DFT results

* CePt2O4 (I4_1/a): r2SCAN+U (remark: the magnetic order is undecided) max. atomic moment 0.61 μ_B, μ_0M_s 0.07 T, spin polarization ratio at the Fermi energy (absolute value) 85 %, ferromagnetic stabilization energy relative to the lowest competing magnetic order 1 meV per magnetic atom
* Cu7O3 (Pmmm): r²SCAN max. atomic moment 0.58 μ_B, μ_0M_s 0.00 T, spin polarization ratio at the Fermi energy (absolute value) 0.00 %, ferromagnetic stabilization energy relative to the lowest competing magnetic order -37.3 meV per magnetic atom
* In2Cr2O7 (Cc): r²SCAN max. atomic moment 1.69 μ_B, μ_0M_s 0.39 T, ferromagnetic stabilization energy relative to the lowest competing magnetic order 13 meV per magnetic atom
* YU2O7 (R-3m): r²SCAN max. atomic moment 0.80 μ_B, μ_0M_s 0.09 T
* Y4RhPd15 (P4/mmm): r²SCAN (remark: the magnetic order is undecided) max. atomic moment 0.56 μ_B, μ_0M_s 0.02 T, spin polarization ratio at the Fermi energy (absolute value) 3 %, ferromagnetic stabilization energy relative to the lowest competing magnetic order 0.0 meV per magnetic atom
* SrBiCoSbO6 (Pc): r2SCAN+U max. atomic moment 2.62 μ_B, μ_0M_s 0.00 T, ferromagnetic stabilization energy relative to the lowest competing magnetic order -9 meV per magnetic atom
* Mn3Fe9O16 (Pm): r2SCAN+U max. atomic moment 4.15 μ_B, μ_0M_s 0.79 T, ferromagnetic stabilization energy relative to the lowest competing magnetic order -176 meV per magnetic atom
* CrAgAl2 (Pmm2): r²SCAN max. atomic moment 3.28 μ_B, μ_0M_s 0.01 T, spin polarization ratio at the Fermi energy (absolute value) 5 %, ferromagnetic stabilization energy relative to the lowest competing magnetic order -180 meV per magnetic atom
* TiWO4 (Cmmm): r2SCAN+U max. atomic moment 0.87 μ_B, μ_0M_s 0.00 T, ferromagnetic stabilization energy relative to the lowest competing magnetic order -88 meV per magnetic atom
* full-Heusler Rh2MnGe: r²SCAN max. atomic moment 3.88 μ_B, μ_0M_s 1.06 T, spin polarization ratio at the Fermi energy (absolute value) 85 %, ferromagnetic stabilization energy relative to the lowest competing magnetic order 152 meV per magnetic atom; vs experimental value: saturation moment per atom = 1.155 μB (saturation magnetisation)
* SrV4O10 (P-1): r2SCAN+U (remark: the magnetic order is undecided) max. atomic moment 0.66 μ_B, μ_0M_s 0.12 T, ferromagnetic stabilization energy relative to the lowest competing magnetic order 0.0 meV per magnetic atom
* Ni5SiB (P4/mmm): r²SCAN (remark: the magnetic order is undecided) max. atomic moment 0.10 μ_B, μ_0M_s 0.07 T, spin polarization ratio at the Fermi energy (absolute value) 40 %, ferromagnetic stabilization energy relative to the lowest competing magnetic order 1 meV per magnetic atom
* Li7Ti5O12 (C2/m): r²SCAN max. atomic moment 0.65 μ_B, μ_0M_s 0.00 T, spin polarization ratio at the Fermi energy (absolute value) 0.00 %, ferromagnetic stabilization energy relative to the lowest competing magnetic order -14 meV per magnetic atom
* Mn2Ni3Al5 (C2/m): r²SCAN max. atomic moment 2.88 μ_B, μ_0M_s 0.00 T, spin polarization ratio at the Fermi energy (absolute value) 0.00 %; vs experimental value: Ni0.6Mn0.4Al (alloy, Pm-3m): saturation moment per atom = 0.255 μB (4 K, vibrating sample magnetometry)
* Zn2MnWS6 (P1): r2SCAN+rVV10 max. atomic moment 2.79 μ_B, μ_0M_s 0.00 T
* Fe5Ni4 (I4/mmm): r²SCAN max. atomic moment 3.00 μ_B, μ_0M_s 1.95 T, spin polarization ratio at the Fermi energy (absolute value) 32 %, ferromagnetic stabilization energy relative to the lowest competing magnetic order 103 meV per magnetic atom
* FePd3Al4 (Im-3m): r²SCAN max. atomic moment 2.13 μ_B, μ_0M_s 0.18 T, spin polarization ratio at the Fermi energy (absolute value) 53 %, ferromagnetic stabilization energy relative to the lowest competing magnetic order 65 meV per magnetic atom
* VPd6Al (P4/mmm): r²SCAN max. atomic moment 1.59 μ_B, μ_0M_s 0.00 T, spin polarization ratio at the Fermi energy (absolute value) 0.00 %, ferromagnetic stabilization energy relative to the lowest competing magnetic order -29 meV per magnetic atom
* CaCo3Cu5 (Imm2): r²SCAN max. atomic moment 1.95 μ_B, μ_0M_s 0.50 T, spin polarization ratio at the Fermi energy (absolute value) 44 %, ferromagnetic stabilization energy relative to the lowest competing magnetic order 13 meV per magnetic atom
* LiMn2CuAs2 (P4/nmm): r²SCAN max. atomic moment 3.97 μ_B, μ_0M_s 0.00 T, ferromagnetic stabilization energy relative to the lowest competing magnetic order -397 meV per magnetic atom
* MnCu2 (I4/mmm): OFR2 max. atomic moment 3.59 μ_B, μ_0M_s 1.22 T, spin polarization ratio at the Fermi energy (absolute value) 15 %, ferromagnetic stabilization energy relative to the lowest competing magnetic order 139 meV per magnetic atom
* Sc5Al4 (P6_3/mcm): r²SCAN (remark: the magnetic order is undecided) max. atomic moment 0.11 μ_B, μ_0M_s 0.04 T, spin polarization ratio at the Fermi energy (absolute value) 10 %, ferromagnetic stabilization energy relative to the lowest competing magnetic order 0.0 meV per magnetic atom
* Cu3VS3 (P-1): r2SCAN+rVV10 max. atomic moment 1.69 μ_B, μ_0M_s 0.00 T
* Ti3Co2Cu2Sb4 (R3m): r²SCAN (remark: the magnetic order is undecided) max. atomic moment 0.17 μ_B, μ_0M_s 0.02 T, spin polarization ratio at the Fermi energy (absolute value) 69 %, ferromagnetic stabilization energy relative to the lowest competing magnetic order 0.0 meV per magnetic atom